Mg5Pt4Sn intermetallic [P4/mmm, no. 123] by r²SCAN => E_form -0.75 eV/atom
C6H5ClN6 [Pc, no. 7] by r2SCAN+rVV10 => E_form -0.03 eV/atom
BaFe2(P2O7)2 [P-1] by r2SCAN+U => E_form -2.50 eV/atom
thallium copper titanium sulfide Tl2Cu2TiS4 [P4_2/mcm, no. 132] by r²SCAN => E_form -0.83 eV/atom
scandium sulfide Sc3S2 [R-3m, no. 166] by r²SCAN => E_form -1.69 eV/atom
Y6Co2In intermetallic [Immm, no. 71] by r²SCAN => E_form -0.23 eV/atom
barium gold germanide Ba4Au3Ge20 [Pm-3n, no. 223] by revPBE => E_form -0.32 eV/atom
rhenium heptafluoride [P-1, no. 2] by r2SCAN+rVV10 => E_form -2.27 eV/atom
Mn2NiRh9 intermetallic [P4/mmm, no. 123] by r²SCAN => E_form -0.13 eV/atom
FeRh6Cu intermetallic [P4/mmm, no. 123] by r²SCAN => E_form -0.02 eV/atom
demicheleite-(Cl) (bismuth sulfide chloride) [Pnma, no. 62] by r2SCAN+rVV10 => E_form -0.83 eV/atom [experiment: formation enthalpy = -207.5 kJ/mol, or -0.7169 eV/atom (powder, 298 K, decomposition pressure measurements)]
YPd2Al [P63/mmc] by r²SCAN => E_form -0.96 eV/atom